First-principles data

| crystal | symmetry | system | functional | remark | result | measured |
|---|---|---|---|---|---|---|
| Cl$_{4}$MgV | P2/m, monoclinic | - | r²SCAN+U+rVV10 | - | AFM ordering temperature (T$_{N}$) 18 K; T$_{MF}$ 69 K; paramagnetic Curie temperature θ$_{p}$ -73 K; magnon bandwidth 12 meV; highest magnon speed 6.5 km/s; slowest magnon speed 1.0 km/s | - |
| TiCu2Al | Fm-3m | -1% biaxial strain in the (110) plane | HISS | - | V/N 13 A^3/atom | unstrained TiCu2Al (Fm-3m): volume = 13.66 Å³/atom (diffraction) |
| P$_{4}$Sn$_{2}$TeZn$_{3}$ | Cmc2$_{1}$, orthorhombic | - | r²SCAN+rVV10 | - | V/N 23 A^3/atom | - |
| S$_{2}$Se$_{4}$Sn$_{2}$Te | C2, monoclinic | - | r²SCAN+rVV10 | - | softest optical mode frequency at q = 0 (negative if unstable) 59.71 1/cm | - |
| CuNiTi | I4mm, tetragonal | - | EAM (force field) | doubtful: it relaxed to a cell whose proportions differ from the given one's by over 8% | softest optical mode frequency at q = 0 (negative if unstable) 208.8 1/cm | - |
| Al$_{4}$Au$_{3}$Co | P$\bar{3}$m1, trigonal | - | PET-OMat-S (machine-learned potential) | - | G$_{VRH}$ 24.06 GPa; aggregate Young's modulus Y (VRH) 67.11 GPa; single-crystal elastic constant C11 118.4 GPa; single-crystal elastic constant C12 103.7 GPa; single-crystal elastic constant C13 75.47 GPa; single-crystal elastic constant C33 228.2 GPa | - |
| As$_{2}$O$_{2}$SeSr$_{2}$Te$_{2}$ | C2/m, monoclinic | - | r²SCAN+D3(BJ) | doubtful | orientationally averaged electronic relative permittivity ε$_{r}$,∞ 13.92; n$_{∞}$ (orientational average) 3.731 | - |
| Cl$_{4}$MgRb$_{2}$ | I4/mmm, tetragonal | - | r²SCAN | - | highest Γ-point phonon frequency of the simulation cell 276.9 1/cm | - |